First-principles data

LiInSe₂ (lithium selenoindate) (R3̄m, No. 166) / PBE / bulk modulus B_0 41 GPa
ordered PtS₀.₅Se₁.₅ (P2/m, No. 10), 2D sheet, 2-layer stack / rev-vdW-DF2 / cleaving energy 0.4 J/m^2
Ca₄TiN₄ (P1̄, No. 2) / r2SCAN / density 3.11 g/cm3 / E_compound − E_competing phases -51 meV per atom / cohesive energy 4.93 eV/atom
Ti (Fm-3m) / optB86b-vdW / volume per atom 17 Å³ per atom; vs observed: Ti (P63/mmc): volume 17.66 Å³/atom (diffraction)